First-principles data

Calculations on sphalerite-type cadmium(II) selenide (biaxial ε_∥ = -1%, (001) plane) with GGA-PBE yield a calculated direct gap E_g,dir of 0.592 eV. In experiments on unstrained CdSe (zincblende, F-43m), the band gap is 1.7 eV (300 K).
With r²SCAN, we obtain for filled skutterudite CeFe4P12 (Im-3, No. 204) a volumetric mass density of 5.22 g/cc, a ΔE vs. competing phases of -41 meV/atom and a cohesive energy per atom of 4.32 eV atom⁻¹.
With GGA-PBEsol, we obtain for zinc-blende InP (F-43m) (-0.5% uniaxial strain along [111]) a minimum optical phonon frequency ω_min at the Γ point (imaginary modes negative) of 296.8 cm-1, an average lattice thermal conductivity at 300 K of 62.36 W/(m·K), a phonon thermal conductivity κ_ph in the plane normal to c at 300 K of 62.72 W/(m·K), a lattice thermal conductivity in the c direction at 300 K of 61.62 W/(m·K) and a Tr(κ_L)/3 at 300 K with zero isotopic mass variance of 63.01 W/(m·K). In experiments on unstrained InP (F-43m), the thermal conductivity is 68 W/(m K) (300 K, handbook value). In experiments on unstrained InP (zincblende, F-43m), the thermal conductivity is 70 W/(m K) (298 K) and the thermal conductivity is 0.7 W/(cm K) (300 K).
With WC, we obtain for B4 zinc monoxide (biaxial ε_∥ = +0.8%, (0001) plane) a calculated bandgap energy of 0.9 eV. Experiment gives unstrained ZnO (P63mc) a band gap of 3.37 eV (powder, 10 K, photoluminescence).
With r²SCAN, we obtain for La3FeSb5 (P6_3/mcm, No. 193) a site magnetic moment (max.) of 3.27 μB, a saturation magnetisation μ_0M_s of 0.00 T, a magnitude of the spin polarization at the Fermi level of 0.0 % and a FM stabilisation energy against the most favourable competing order of -139.4 meV per magnetic atom.
With r²SCAN, we obtain for NaLi3(NO3)4 (R32, No. 155) a volumetric mass density of 2.35 g/cc and a cohesive energy per atom of 3.96 eV atom⁻¹.
With r²SCAN, we obtain for Li3TcO5 (P-1, No. 2) a total magnetic moment per atom of 0.0 μB per atom.
Calculations on NiMnTcO4 (Imma, No. 74) with r2SCAN+U yield a volumetric mass density of 5.75 g/cc and a ΔE vs. competing phases of -16 meV/atom.
With RPBE, we obtain for strontium digallide (P6/mmm, No. 191) an E_f of -0.5 eV atom⁻¹.
Calculations on Tl2SrCl4 (I4/mmm, No. 139) with r²SCAN yield a volumetric mass density of 5.18 g/cc, a ΔE vs. competing phases of 36 meV/atom and a cohesive energy per atom of 3.46 eV atom⁻¹.
Calculations on rock-salt scandium monophosphide (Fm-3m, No. 225) with rev-vdW-DF2 yield a DOS within ~0.2 eV of E_F of 0.125 states/eV per atom.
Calculations on thulium(III) carbodiimide (C2/m, No. 12) with HSE (remark: 4f levels left out) yield a calculated minimum vertical gap between the valence and conduction bands of 3.92 eV.
Calculations on In2AlP3 (I-4m2) with DFT-LDA yield a hole conductivity effective mass (directional harmonic mean) of 0.194 m0.
With r²SCAN, we obtain for MnB3 (C2/m, No. 12) (spin-restricted) an average volume per atom of 7 A^3/atom.
Calculations on NaZrS2 (P6_3/mmc, No. 194) with GGA-PBE yield a volumetric mass density of 3.71 g/cc, a ΔE vs. competing phases of 6 meV/atom, a cohesive energy per atom of 4.87 eV atom⁻¹ and a DOS(E_F) of 0.45 per eV per atom.
Calculations on Cr2Se2IBr (Pmmm, No. 47) with r2SCAN+rVV10 yield a site magnetic moment (max.) of 2.95 μB, a saturation magnetisation μ_0M_s of 0.47 T and a FM stabilisation energy against the most favourable competing order of 1.1 meV per magnetic atom.
With r2SCAN+rVV10, we obtain for YBi2O4Br (P4/mmm, No. 123) an incompressibility of 79 GPa.
With r2SCAN+U, we obtain for Fr2Rb2V3F10 (C2/m, No. 12) a site magnetic moment (max.) of 2.22 μB, a saturation magnetisation μ_0M_s of 0.00 T and a FM stabilisation energy against the most favourable competing order of -77 meV per magnetic atom.
With r2SCAN+U+rVV10, we obtain for manganic oxide (Cc, No. 9) a site magnetic moment (max.) of 3.45 μB, a saturation magnetisation μ_0M_s of 1.82 T and a FM stabilisation energy against the most favourable competing order of 7 meV per magnetic atom. In experiments on Mn2O3 (Pbca), the ordered moment is 3.5 μB (for Mn, 2 K, neutron powder diffraction).
With GGA-PBE, we obtain for GdYSc2O6 (Pmc2_1, No. 26) a calculated bandgap energy of 3.1 eV.
With HSE, we obtain for Na2ZnTe2 (Ibam, No. 72) a calculated bandgap energy of 2.4 eV.
Calculations on a sheet of GeSb2Se2Te2 with HSE06@PBE (remark: doubtful: the step to a band edge, which was taken from another method's bands, may not hold here) yield a calculated direct gap E_g,dir of 1.109 eV.
Calculations on CaIn2P2 (P-6m2, No. 187) (spin-restricted) with r²SCAN yield an average volume per atom of 25 A^3/atom. In the lab, CaIn2P2 (P63/mmc) shows a volume of 24.39 Å³/atom (90 K, diffraction).
With an independent-particle absorption spectrum (r2SCAN+rVV10, shifted to HSE06's gap), we obtain for tellurium(I) iodide (C2/m, No. 12) an optical birefringence at 589 nm of 1.488, a n at 589 nm of 4.79 and a calculated absorption onset relative to the band gap of 0.33 eV.